Simulation summary

GGA-PBE run on lanthanum copper oxyselenide (P4/nmm), -1% biaxial strain in the (001) plane finished: static dielectric constant = 21.6
r²SCAN run on potassium dysprosium titanium oxide KDyTi₂O₆ (Pmc2₁) finished: static dielectric constant = 68.8
GGA-PBEsol run on beryllium tungstate (F-43m) finished: static dielectric constant = 4.0
r²SCAN+rVV10 run on ordered Sn₀.₅Ge₀.₅Te (R3m) finished: static dielectric constant = 160.5
r²SCAN run on AsBO₃ (R3c) finished: static dielectric constant = 7.7
PBE+D3(BJ) run on PdSO (R3m) (remark: doubtful) finished: static dielectric constant = 18.5
GGA-PBEsol run on Al₃As₂P (I-4m2) finished: static dielectric constant = 11.2
r²SCAN+rVV10 run on cotunnite-type SnCl2 (Pnma) finished: static dielectric constant = 59.1
PBEsol+U run on lithium copper sulfide LiCuS (F-43m), at 4 GPa finished: static dielectric constant = 9.3
GGA-PBE run on calcium metavanadate (C2/m), at 6 GPa finished: static dielectric constant = 21.8; vs measured: CaV2O6 (monoclinic, C2/m) at ambient pressure: static permittivity = 10.2 (ceramic, microwave frequency, 95.5% dense)
GGA-PBEsol run on chalcopyrite silver gallium sulfide (I-42d), at 1 GPa (remark: doubtful) finished: static dielectric constant = 10.1; vs measured: AgGaS2 (chalcopyrite, I-42d) at ambient pressure: static permittivity = 8.37
r²SCAN run on scheelite-type YVO4 (I41/a) finished: static dielectric constant = 15.6; vs measured: YVO4 (I41/amd): static permittivity = 11.03 (polycrystal, microwave TE01δ resonator)
GGA-PBE run on barium lanthanum gallium oxide BaLaGaO₄ (I4mm), +3% uniaxial strain along [001], other dimensions held finished: static dielectric constant = 41.4
GGA-PBEsol run on CsCaH3 (Pm-3m), +2% biaxial strain in the (111) plane finished: static dielectric constant = 9.8
GGA-PBEsol run on gamma-SnF2 (P41212), +1% biaxial strain in the (001) plane finished: static dielectric constant = 17.3
GGA-PBEsol run on BInN₂ (P-4m2) (remark: doubtful) finished: static dielectric constant = 18.3